Simulation summary

Ta in Im-3m
functional: r2SCAN meta-GGA
relative width of the superconducting gap distribution: 27 %
London penetration depth λ_L: 32 nm
superconducting coherence length: 47 nm
electronic heat capacity coefficient renormalised by electron-phonon coupling: 5.8 mJ/(K² mol of formula units)
electronic density of states N(E_F) for both spin directions: 1.22 per eV per atom
ħω_p: 8.9 eV
experiment: Sommerfeld coefficient = 5.9 mJ/(mol K²) (normal state, low-temperature heat capacity), plasma energy = 7.2 eV (295 K, Drude fit)

Ti3Ir2Pt in P4/mmm, -1.2% biaxial strain in the (001) plane
functional: PBEsol+DMFT
coefficient of the T-linear term in the electronic heat capacity: 17.148 mJ/(mol K²)

CuAl2Se4 in I-42m
functional: GGA-PBEsol
lowest zone-center optical phonon frequency (negative if imaginary): 78.00 cm-1
orientation-averaged linear thermal expansion coefficient α_L(300 K): 8.797 ×10⁻⁶ K⁻¹
Grüneisen constant γ at 300 K: 0.651
isobaric heat capacity C_p at T = 300 K: 163.87 J/(mol K)
S(298.15 K): 241.85 J/(mol K)

orthorhombic In2IrY5 in Pnma, no. 62
functional: r2SCAN meta-GGA
energy above the ground-state hull: 0.0 meV per atom
cohesive energy of the solid: 4.73 eV atom⁻¹
total density of states (TDOS) at E_F: 0.53 per eV per atom
unenhanced Sommerfeld coefficient γ: 10.00 mJ/(mol K²)
calculated density: 6.59 g/cm³
formation energy with SOC: -0.660 eV atom⁻¹

tetragonal Sn4Zn3AgCa2 in P-4m2, no. 115
functional: r2SCAN meta-GGA
energy above the ground-state hull: 50 meV per atom
cohesive energy of the solid: 2.76 eV atom⁻¹
total density of states (TDOS) at E_F: 0.25 per eV per atom
unenhanced Sommerfeld coefficient γ: 5.8 mJ/(mol K²)
calculated density: 6.05 g/cm³
formation energy with SOC: -0.315 eV atom⁻¹

orthorhombic Ag3Ni5 in Fmmm, no. 69
functional: PBEsol+DMFT
coefficient of the T-linear term in the electronic heat capacity: 129.84 mJ/(mol K²)

triclinic Ga2BaSiSe6 in P1, no. 1
functional: r2SCAN+rVV10
phonon entropy at 50 K: 61 J/(mol K)
phonon entropy at 100 K: 151 J/(mol K)
phonon entropy at 200 K: 284 J/(mol K)
phonon entropy at 298 K: 374 J/(mol K)
phonon entropy at 600 K: 541 J/(mol K)
phonon entropy at 1000 K: 667 J/(mol K)

Co4Pd4Ni in I4/mmm
functional: PBEsol+DMFT
coefficient of the T-linear term in the electronic heat capacity: 275.94 mJ/(mol K²)

monazite-type CaSO4
functional: r2SCAN meta-GGA
constant-volume heat capacity at 50 K: 16.8 J/(mol K)
constant-volume heat capacity at 100 K: 46.2 J/(mol K)
constant-volume heat capacity at 200 K: 78.6 J/(mol K)
constant-volume heat capacity at 298 K: 98.4 J/(mol K)
constant-volume heat capacity at 600 K: 128.4 J/(mol K)
constant-volume heat capacity at 1000 K: 141.0 J/(mol K)
experiment: CaSO4 (Cmcm): heat capacity = 99.7 J/(mol K) (298 K, anhydrous)

SrIrIn5 in P4/mmm
functional: r2SCAN meta-GGA
energy above the ground-state hull: 28 meV per atom
cohesive energy of the solid: 3.39 eV atom⁻¹
total density of states (TDOS) at E_F: 0.30 per eV per atom
unenhanced Sommerfeld coefficient γ: 4.90 mJ/(mol K²)
calculated density: 8.28 g/cm³
formation energy with SOC: -0.402 eV atom⁻¹

tetragonal Ga4Nb2Sc in I4/mmm, no. 139
functional: r2SCAN meta-GGA
energy above the ground-state hull: 8 meV per atom
cohesive energy of the solid: 4.54 eV atom⁻¹
total density of states (TDOS) at E_F: 0.34 per eV per atom
unenhanced Sommerfeld coefficient γ: 5.60 mJ/(mol K²)
calculated density: 7.00 g/cm³

orthorhombic GaCu3Ba4 in Pmm2, no. 25
functional: r2SCAN meta-GGA
energy above the ground-state hull: 66 meV per atom
cohesive energy of the solid: 2.92 eV atom⁻¹
total density of states (TDOS) at E_F: 0.87 per eV per atom
unenhanced Sommerfeld coefficient γ: 16.40 mJ/(mol K²)
calculated density: 5.18 g/cm³

monoclinic In5Co2La4 in P2/m, no. 10
functional: r2SCAN meta-GGA
energy above the ground-state hull: 167 meV per atom
cohesive energy of the solid: 3.76 eV atom⁻¹
total density of states (TDOS) at E_F: 0.65 per eV per atom
unenhanced Sommerfeld coefficient γ: 16.8 mJ/(mol K²)
calculated density: 7.02 g/cm³

monoclinic Cu4Ru2La3 in C2/m, no. 12
functional: r2SCAN meta-GGA
energy above the ground-state hull: 72 meV per atom
cohesive energy of the solid: 4.56 eV atom⁻¹
total density of states (TDOS) at E_F: 0.56 per eV per atom
unenhanced Sommerfeld coefficient γ: 11.97 mJ/(mol K²)
calculated density: 7.76 g/cm³

Mg2Rh2PdZn5 in P4/mbm
functional: r2SCAN meta-GGA
energy above the ground-state hull: 75 meV per atom
cohesive energy of the solid: 2.97 eV atom⁻¹
total density of states (TDOS) at E_F: 0.38 per eV per atom
unenhanced Sommerfeld coefficient γ: 8.9 mJ/(mol K²)
calculated density: 7.40 g/cm³

monoclinic Pt8Ni2Co in C2/m, no. 12
functional: r2SCAN meta-GGA
energy above the ground-state hull: 26 meV per atom
cohesive energy of the solid: 5.50 eV atom⁻¹
total density of states (TDOS) at E_F: 0.92 per eV per atom
unenhanced Sommerfeld coefficient γ: 23.9 mJ/(mol K²)
calculated density: 18.35 g/cm³
formation energy with SOC: -0.082 eV atom⁻¹

half-Heusler BiNiY
functional: PET-OMAD-S (machine-learned potential)
lowest zone-center optical phonon frequency (negative if imaginary): 147.9 cm-1
orientation-averaged linear thermal expansion coefficient α_L(300 K): 12.39 ×10⁻⁶ K⁻¹
Grüneisen constant γ at 300 K: 1.753
isobaric heat capacity C_p at T = 300 K: 73.41 J/(mol K)
S(298.15 K): 113.25 J/(mol K)

orthorhombic MgCaBaSbP in Cmc2_1, no. 36
functional: r2SCAN+rVV10
constant-volume heat capacity at 50 K: 41.5 J/(mol K)
constant-volume heat capacity at 100 K: 81.5 J/(mol K)
constant-volume heat capacity at 200 K: 110.0 J/(mol K)
constant-volume heat capacity at 298 K: 117.5 J/(mol K)
constant-volume heat capacity at 600 K: 123.0 J/(mol K)
constant-volume heat capacity at 1000 K: 124.0 J/(mol K)

B2PN in R3m
functional: r2SCAN meta-GGA
lowest zone-center optical phonon frequency (negative if imaginary): 307.6 cm-1
orientation-averaged linear thermal expansion coefficient α_L(300 K): 5.122 ×10⁻⁶ K⁻¹
linear thermal expansion coefficient perpendicular to the c axis at 300 K: 7.081 ×10⁻⁶ K⁻¹
linear thermal expansion coefficient parallel to the c axis at 300 K: 1.203 ×10⁻⁶ K⁻¹
Grüneisen constant γ at 300 K: 1.399
isobaric heat capacity C_p at T = 300 K: 52.32 J/(mol K)

cubic IrYbBa2O6 in Fm-3m, no. 225
functional: r2SCAN meta-GGA
energy above the ground-state hull: 0.0 meV per atom
cohesive energy of the solid: 5.57 eV atom⁻¹
total density of states (TDOS) at E_F: 0.29 per eV per atom
unenhanced Sommerfeld coefficient γ: 6.9 mJ/(mol K²)
calculated density: 8.53 g/cm³
formation energy with SOC: -2.566 eV atom⁻¹

orthorhombic Co2BaSb2 in Fmmm, no. 69
functional: PBEsol+DMFT
coefficient of the T-linear term in the electronic heat capacity: 30.455 mJ/(mol K²)

orthorhombic Ga8Ir3Tm3 in Immm, no. 71
functional: r2SCAN meta-GGA
remark: 4f levels left out
energy above the ground-state hull: 64 meV per atom
total density of states (TDOS) at E_F: 0.42 per eV per atom
unenhanced Sommerfeld coefficient γ: 13.9 mJ/(mol K²)
calculated density: 11.1 g/cm³
formation energy with SOC: -0.734 eV atom⁻¹

orthorhombic TiAsSe in Immm, no. 71
functional: r2SCAN meta-GGA
energy above the ground-state hull: 20 meV per atom
cohesive energy of the solid: 4.34 eV atom⁻¹
total density of states (TDOS) at E_F: 0.16 per eV per atom
unenhanced Sommerfeld coefficient γ: 1.11 mJ/(mol K²)
calculated density: 6.19 g/cm³

orthorhombic CuSrS2(001) surface in Cmcm, no. 63, film 6.8 angstroms in thickness
functional: PBEsol+DMFT
coefficient of the T-linear term in the electronic heat capacity: 17.692 mJ/(mol K²)

tetragonal ZnIr3Ru2(110) surface in P4/mmm, no. 123, film 3.8 angstroms in thickness
functional: PBEsol+DMFT
coefficient of the T-linear term in the electronic heat capacity: 30.168 mJ/(mol K²)

cubic NiSr2O4 in Fd-3m, no. 227
functional: r2SCAN+U
energy above the ground-state hull: 444 meV per atom
total density of states (TDOS) at E_F: 0.50 per eV per atom
unenhanced Sommerfeld coefficient γ: 8.19 mJ/(mol K²)
calculated density: 4.61 g/cm³

tetragonal VZr8 in I4/mmm, no. 139, biaxially strained by -3% in the (001) plane
functional: PBEsol+DMFT
coefficient of the T-linear term in the electronic heat capacity: 53.271 mJ/(mol K²)

rhombohedral GaMn2C in R-3m, no. 166
functional: r2SCAN meta-GGA
energy above the ground-state hull: 28 meV per atom
cohesive energy of the solid: 4.37 eV atom⁻¹
total density of states (TDOS) at E_F: 0.27 per eV per atom
unenhanced Sommerfeld coefficient γ: 2.56 mJ/(mol K²)
calculated density: 7.03 g/cm³
experiment: GaMn2C (P63/mmc): density = 6.96 g/cm³ (theoretical density from lattice parameters)

cubic CdEr2S4 in Fd-3m, no. 227
functional: r2SCAN meta-GGA
constant-volume heat capacity at 50 K: 51.1 J/(mol K)
constant-volume heat capacity at 100 K: 103.6 J/(mol K)
constant-volume heat capacity at 200 K: 148.4 J/(mol K)
constant-volume heat capacity at 298 K: 161.7 J/(mol K)
constant-volume heat capacity at 600 K: 171.5 J/(mol K)
constant-volume heat capacity at 1000 K: 173.6 J/(mol K)

ScAuCo4 in F-43m
functional: PBEsol+DMFT
coefficient of the T-linear term in the electronic heat capacity: 101.70 mJ/(mol K²)

tetragonal ZnAg in I4_1/amd, no. 141
functional: r2SCAN meta-GGA
energy above the ground-state hull: 17 meV per atom
cohesive energy of the solid: 2.20 eV atom⁻¹
total density of states (TDOS) at E_F: 0.21 per eV per atom
unenhanced Sommerfeld coefficient γ: 0.98 mJ/(mol K²)
calculated density: 9.22 g/cm³

tetragonal GaRu2Sc3 in P4/mmm, no. 123
functional: PBEsol+DMFT
coefficient of the T-linear term in the electronic heat capacity: 8.118 mJ/(mol K²)